DFT results

MgZrPtAg [F-43m]; DFT (r2SCAN); frequency of the lowest Γ-point optical mode (negative values denote imaginary frequencies) 71.99 1/cm; mean linear expansion coefficient α at 300 K 11.80 ppm/K; thermodynamic Grüneisen parameter γ_th at 300 K 2.079; heat capacity C_p at 300 K 99.00 J/(mol K); entropy at 298.15 K 160.84 J/(mol K)
tetragonal NbZrCN [No. 123]; DFT-PBEsol; frequency of the lowest Γ-point optical mode (negative values denote imaginary frequencies) 200.2 1/cm; mean linear expansion coefficient α at 300 K 6.000 ppm/K; α_⊥c(300 K) 5.569 ppm/K; α_c at 300 K 6.863 ppm/K; thermodynamic Grüneisen parameter γ_th at 300 K 1.859; heat capacity C_p at 300 K 77.88 J/(mol K)
CaBe2As2 [P-3m1]; DFT-PBEsol; frequency of the lowest Γ-point optical mode (negative values denote imaginary frequencies) 84.45 1/cm; mean linear expansion coefficient α at 300 K 11.13 ppm/K; α_⊥c(300 K) 9.996 ppm/K; α_c at 300 K 13.39 ppm/K; thermodynamic Grüneisen parameter γ_th at 300 K 1.219; heat capacity C_p at 300 K 108.10 J/(mol K)
tetragonal YScN₂ [No. 129]; PET-OMAD-S (machine-learned potential); frequency of the lowest Γ-point optical mode (negative values denote imaginary frequencies) 138.9 1/cm; mean linear expansion coefficient α at 300 K 9.320 ppm/K; α_⊥c(300 K) 10.21 ppm/K; α_c at 300 K 7.537 ppm/K; thermodynamic Grüneisen parameter γ_th at 300 K 1.912; heat capacity C_p at 300 K 81.32 J/(mol K)
cubic NbZr₃N₄ [No. 221]; PET-OMAD-S (machine-learned potential); frequency of the lowest Γ-point optical mode (negative values denote imaginary frequencies) 64.55 1/cm; mean linear expansion coefficient α at 300 K 8.160 ppm/K; thermodynamic Grüneisen parameter γ_th at 300 K 2.173; heat capacity C_p at 300 K 161.04 J/(mol K); entropy at 298.15 K 176.00 J/(mol K)
L21 InCu₂Zr, 2 GPa; DFT-PBEsol; frequency of the lowest Γ-point optical mode (negative values denote imaginary frequencies) 141.4 1/cm; mean linear expansion coefficient α at 300 K 11.30 ppm/K; thermodynamic Grüneisen parameter γ_th at 300 K 1.896; heat capacity C_p at 300 K 98.36 J/(mol K); entropy at 298.15 K 146.84 J/(mol K)
Ir3Ge [I4/mcm]; PET-OMAD-S (machine-learned potential); frequency of the lowest Γ-point optical mode (negative values denote imaginary frequencies) 75.14 1/cm; mean linear expansion coefficient α at 300 K 7.463 ppm/K; thermodynamic Grüneisen parameter γ_th at 300 K 2.331; heat capacity C_p at 300 K 96.36 J/(mol K); entropy at 298.15 K 139.64 J/(mol K)
cubic GaIrSc₂ [No. 225]; PET-OMAD-S (machine-learned potential); frequency of the lowest Γ-point optical mode (negative values denote imaginary frequencies) 84.88 1/cm; mean linear expansion coefficient α at 300 K 12.03 ppm/K; thermodynamic Grüneisen parameter γ_th at 300 K 1.973; heat capacity C_p at 300 K 96.04 J/(mol K); entropy at 298.15 K 146.52 J/(mol K)
hexagonal MoP [No. 194]; PET-OMAD-S (machine-learned potential); frequency of the lowest Γ-point optical mode (negative values denote imaginary frequencies) 153.6 1/cm; mean linear expansion coefficient α at 300 K 9.469 ppm/K; α_⊥c(300 K) 16.35 ppm/K; α_c at 300 K -4.290 ppm/K; thermodynamic Grüneisen parameter γ_th at 300 K 2.317; heat capacity C_p at 300 K 44.22 J/(mol K)
HfTeH2 [R3m]; DFT (r2SCAN); frequency of the lowest Γ-point optical mode (negative values denote imaginary frequencies) 136.5 1/cm; mean linear expansion coefficient α at 300 K 9.657 ppm/K; α_⊥c(300 K) 11.12 ppm/K; α_c at 300 K 6.731 ppm/K; thermodynamic Grüneisen parameter γ_th at 300 K 1.525; heat capacity C_p at 300 K 61.72 J/(mol K)
tetragonal InCaSe₂ [No. 123]; DFT-PBEsol; frequency of the lowest Γ-point optical mode (negative values denote imaginary frequencies) 53.39 1/cm; mean linear expansion coefficient α at 300 K 20.61 ppm/K; α_⊥c(300 K) 20.66 ppm/K; α_c at 300 K 20.51 ppm/K; thermodynamic Grüneisen parameter γ_th at 300 K 2.102; heat capacity C_p at 300 K 101.28 J/(mol K)
Au3TaSe2Te2 [Cmm2]; DFT (r2SCAN); frequency of the lowest Γ-point optical mode (negative values denote imaginary frequencies) 28.88 1/cm; mean linear expansion coefficient α at 300 K 12.63 ppm/K; thermodynamic Grüneisen parameter γ_th at 300 K 0.879; heat capacity C_p at 300 K 195.20 J/(mol K); entropy at 298.15 K 368.96 J/(mol K)
sellaite (MgF₂); DFT (r2SCAN); frequency of the lowest Γ-point optical mode (negative values denote imaginary frequencies) 84.52 1/cm; mean linear expansion coefficient α at 300 K 8.800 ppm/K; α_⊥c(300 K) 7.482 ppm/K; α_c at 300 K 11.44 ppm/K; thermodynamic Grüneisen parameter γ_th at 300 K 0.935; heat capacity C_p at 300 K 60.18 J/(mol K) [expt.: linear thermal expansion coefficient 10.4 10⁻⁶/K (293 K), linear thermal expansion coefficient 9.5 10⁻⁶/K (in the basal plane, 293 K), linear thermal expansion coefficient 14 10⁻⁶/K (tetragonal, along c), Grüneisen parameter 1.02 (298 K), heat capacity 61.54 J/(mol K) (298.15 K)]
orthorhombic InScN₂ [No. 65]; DFT (r2SCAN); frequency of the lowest Γ-point optical mode (negative values denote imaginary frequencies) 115.9 1/cm; mean linear expansion coefficient α at 300 K 8.827 ppm/K; thermodynamic Grüneisen parameter γ_th at 300 K 1.903; heat capacity C_p at 300 K 81.40 J/(mol K); entropy at 298.15 K 79.80 J/(mol K)
cubic AgS₂ [No. 205]; DFT (r2SCAN); frequency of the lowest Γ-point optical mode (negative values denote imaginary frequencies) 67.45 1/cm; mean linear expansion coefficient α at 300 K 15.54 ppm/K; thermodynamic Grüneisen parameter γ_th at 300 K 1.573; heat capacity C_p at 300 K 71.07 J/(mol K); entropy at 298.15 K 104.73 J/(mol K)
SiC [Pnnm]; DFT (r2SCAN); frequency of the lowest Γ-point optical mode (negative values denote imaginary frequencies) 205.9 1/cm; mean linear expansion coefficient α at 300 K 2.335 ppm/K; thermodynamic Grüneisen parameter γ_th at 300 K 0.680; heat capacity C_p at 300 K 28.30 J/(mol K); entropy at 298.15 K 18.112 J/(mol K) [expt.: SiC (phase not stated): Grüneisen parameter 0.76 (300 K), standard entropy 3.95 cal/(mol K) (298 K); SiC (α, hexagonal, P63mc): linear thermal expansion coefficient 4.7 10⁻⁶/K (ceramic, 293 to 1273 K); SiC (α, wurtzite type, P63mc): heat capacity 27.6 J/(mol K)]
tetragonal ZnMgO₂ [No. 141]; DFT-PBEsol; frequency of the lowest Γ-point optical mode (negative values denote imaginary frequencies) 158.2 1/cm; mean linear expansion coefficient α at 300 K 12.19 ppm/K; thermodynamic Grüneisen parameter γ_th at 300 K 1.815; heat capacity C_p at 300 K 82.16 J/(mol K); entropy at 298.15 K 75.20 J/(mol K)
half-Heusler HfIrBi [F-43m]; PET-OMAD-S (machine-learned potential); frequency of the lowest Γ-point optical mode (negative values denote imaginary frequencies) 136.0 1/cm; mean linear expansion coefficient α at 300 K 8.059 ppm/K; thermodynamic Grüneisen parameter γ_th at 300 K 1.785; heat capacity C_p at 300 K 73.53 J/(mol K); entropy at 298.15 K 121.26 J/(mol K)
hexagonal HfSiC₂ [No. 186]; DFT (r2SCAN); frequency of the lowest Γ-point optical mode (negative values denote imaginary frequencies) 51.37 1/cm; mean linear expansion coefficient α at 300 K 3.057 ppm/K; α_⊥c(300 K) 5.430 ppm/K; α_c at 300 K -1.691 ppm/K; thermodynamic Grüneisen parameter γ_th at 300 K 0.748; heat capacity C_p at 300 K 67.92 J/(mol K)
alpha-MgSO₄; DFT-PBEsol; frequency of the lowest Γ-point optical mode (negative values denote imaginary frequencies) 144.9 1/cm; mean linear expansion coefficient α at 300 K 13.27 ppm/K; thermodynamic Grüneisen parameter γ_th at 300 K 1.098; heat capacity C_p at 300 K 97.68 J/(mol K); entropy at 298.15 K 91.14 J/(mol K) [expt.: linear thermal expansion coefficient 12.5 10⁻⁶/K (300 K, neutron powder diffraction); MgSO4 (orthorhombic): standard entropy 91.6 J/(mol K) (298 K); MgSO4 (phase not stated): heat capacity 96.27 J/(mol K) (298 K)]
tetragonal CdBeSi₂P₄ [No. 82]; DFT-PBEsol; frequency of the lowest Γ-point optical mode (negative values denote imaginary frequencies) 100.9 1/cm; mean high-frequency relative permittivity 10.72; mean linear expansion coefficient α at 300 K 4.103 ppm/K; thermodynamic Grüneisen parameter γ_th at 300 K 0.610; heat capacity C_p at 300 K 162.40 J/(mol K); entropy at 298.15 K 172.56 J/(mol K)
GaAsO4 [Cmmm]; PET-OMAD-S (machine-learned potential); frequency of the lowest Γ-point optical mode (negative values denote imaginary frequencies) 93.23 1/cm; mean linear expansion coefficient α at 300 K 5.506 ppm/K; thermodynamic Grüneisen parameter γ_th at 300 K 0.982; heat capacity C_p at 300 K 107.34 J/(mol K); entropy at 298.15 K 96.30 J/(mol K) [expt.: GaAsO4 (P3121): heat capacity 118.26 J/(mol K) (298 K)]
cubic SrBaSi [No. 216]; DFT (r2SCAN); frequency of the lowest Γ-point optical mode (negative values denote imaginary frequencies) 99.18 1/cm; mean linear expansion coefficient α at 300 K 14.35 ppm/K; thermodynamic Grüneisen parameter γ_th at 300 K 1.141; heat capacity C_p at 300 K 73.71 J/(mol K); entropy at 298.15 K 131.40 J/(mol K)
Hf2Pd [I4/mmm]; DFT-PBEsol; frequency of the lowest Γ-point optical mode (negative values denote imaginary frequencies) 115.9 1/cm; mean linear expansion coefficient α at 300 K 9.654 ppm/K; thermodynamic Grüneisen parameter γ_th at 300 K 1.969; heat capacity C_p at 300 K 75.48 J/(mol K); entropy at 298.15 K 127.14 J/(mol K)
tetragonal Mo₂V [No. 139]; DFT-PBEsol; frequency of the lowest Γ-point optical mode (negative values denote imaginary frequencies) 206.2 1/cm; mean linear expansion coefficient α at 300 K 5.298 ppm/K; α_⊥c(300 K) 5.156 ppm/K; α_c at 300 K 5.582 ppm/K; thermodynamic Grüneisen parameter γ_th at 300 K 1.533; heat capacity C_p at 300 K 69.78 J/(mol K)
cubic InAuTi [No. 216]; PET-OMAD-S (machine-learned potential); frequency of the lowest Γ-point optical mode (negative values denote imaginary frequencies) 171.6 1/cm; mean linear expansion coefficient α at 300 K 11.03 ppm/K; thermodynamic Grüneisen parameter γ_th at 300 K 2.003; heat capacity C_p at 300 K 72.66 J/(mol K); entropy at 298.15 K 108.00 J/(mol K)
tetragonal Ti₃CN₂ [No. 139]; DFT (r2SCAN); frequency of the lowest Γ-point optical mode (negative values denote imaginary frequencies) 239.1 1/cm; mean linear expansion coefficient α at 300 K 6.375 ppm/K; thermodynamic Grüneisen parameter γ_th at 300 K 1.759; heat capacity C_p at 300 K 109.50 J/(mol K); entropy at 298.15 K 85.92 J/(mol K)
hexagonal AuSrAs [No. 194]; PET-OMAD-S (machine-learned potential); frequency of the lowest Γ-point optical mode (negative values denote imaginary frequencies) 52.75 1/cm; mean linear expansion coefficient α at 300 K 10.26 ppm/K; α_⊥c(300 K) 15.18 ppm/K; α_c at 300 K 0.416 ppm/K; thermodynamic Grüneisen parameter γ_th at 300 K 1.062; heat capacity C_p at 300 K 73.53 J/(mol K)
orthorhombic ScSi [No. 62]; DFT (r2SCAN); frequency of the lowest Γ-point optical mode (negative values denote imaginary frequencies) 149.6 1/cm; mean linear expansion coefficient α at 300 K 9.079 ppm/K; thermodynamic Grüneisen parameter γ_th at 300 K 1.428; heat capacity C_p at 300 K 44.90 J/(mol K); entropy at 298.15 K 46.06 J/(mol K) [expt.: ScSi (Cmcm): linear thermal expansion coefficient 9.4 10⁻⁶/K (293 to 853 K)]
WC-type NbN [No. 187], 7.5 GPa; PET-OMAD-S (machine-learned potential); frequency of the lowest Γ-point optical mode (negative values denote imaginary frequencies) 527.0 1/cm; mean linear expansion coefficient α at 300 K 5.119 ppm/K; α_⊥c(300 K) 5.845 ppm/K; α_c at 300 K 3.667 ppm/K; thermodynamic Grüneisen parameter γ_th at 300 K 1.720; heat capacity C_p at 300 K 37.06 J/(mol K) [expt.: NbN (cubic, Fm-3m) at ambient pressure: linear thermal expansion coefficient 10.1 10⁻⁶/K (293 to 1273 K); NbN (phase not stated) at ambient pressure: linear thermal expansion coefficient 10.1 10⁻⁶/K (293 to 543 K), heat capacity 10.3 cal/(mol K) (298 K)]
orthorhombic SiO₂ [No. 33]; DFT (r2SCAN); frequency of the lowest Γ-point optical mode (negative values denote imaginary frequencies) 104.9 1/cm; mean linear expansion coefficient α at 300 K 16.16 ppm/K; thermodynamic Grüneisen parameter γ_th at 300 K 0.530; heat capacity C_p at 300 K 44.52 J/(mol K); entropy at 298.15 K 43.98 J/(mol K) [expt.: SiO2 (amorphous, fused quartz fiber): linear thermal expansion coefficient 0.5 10⁻⁶/K; SiO2 (amorphous, vitreous silica): heat capacity 44.4 J/(mol K) (300 K); SiO2 (phase not stated): standard entropy 41.8 J/(mol K) (298 K); SiO2 (quartz, P3121): Grüneisen parameter 0.68]
tetragonal In₃CuAs₂Se₂ [No. 115]; DFT-PBEsol; frequency of the lowest Γ-point optical mode (negative values denote imaginary frequencies) 40.85 1/cm; mean linear expansion coefficient α at 300 K 6.488 ppm/K; thermodynamic Grüneisen parameter γ_th at 300 K 0.750; heat capacity C_p at 300 K 191.68 J/(mol K); entropy at 298.15 K 316.96 J/(mol K)